Simulation summary

Crystal & Symmetry & System & observed & Functional & Remark & Result \\
\hline
LiIn2S3I & Cm & - & - & r2SCAN+rVV10 & - & energy above the ground-state hull 47 meV per atom; atomisation energy per atom 3.42 eV per atom; density 4.07 g/cm3; formation energy per atom including spin-orbit coupling -0.906 eV per atom \\
Sr$_2$CaMoO$_6$ & Fm$\bar{3}$m & - & Sr2CaMoO6 (P21/c): volume = 13.79 Å³/atom (diffraction) & DFT-r2SCAN & - & volume per atom 14.0 Å^3/atom \\
BaTeS$_3$ & Pnma & Va$_{S}$, 8d site (0.12, 0.51, 0.84) & - & r2SCAN+rVV10 with HSE06 band edges & further charges may be stable & number of unpaired electrons (q = +2) 0.00; number of unpaired electrons (q = +1) 1; number of unpaired electrons (q = 0) 0.00 \\
ZrRhGe & P$\bar{6}$2m & - & - & DFT-r2SCAN & - & 450 nm reflectance 50 %; 550 nm reflectance 51 %; 633 nm reflectance 50 %; 650 nm reflectance 50 % \\
FrMgAlF6 & Imma & - & - & DFT-r2SCAN & - & effective mass of electrons along the crystallographic b axis 0.44 m₀; m$_e$* along a 0.45 m₀; c-axis electron effective mass 0.45 m₀ \\
Sr2ZnSn2OS6 & P-421m & - & band gap = 3.52 eV (tetragonal) & revPBE+D3 & - & calculated minimum direct energy gap 2.02 eV \\
PbB$_2$HfS$_6$ & R$\bar{3}$ & - & - & DFT-HSE06 & without LO-TO splitting & highest optical phonon frequency at Γ 839 cm⁻¹ \\
Co$_2$HfSiGe & I4mm & SL with (m, n) = (1, 1) & - & DFT-r2SCAN & - & volume per atom 13.6 Å^3/atom \\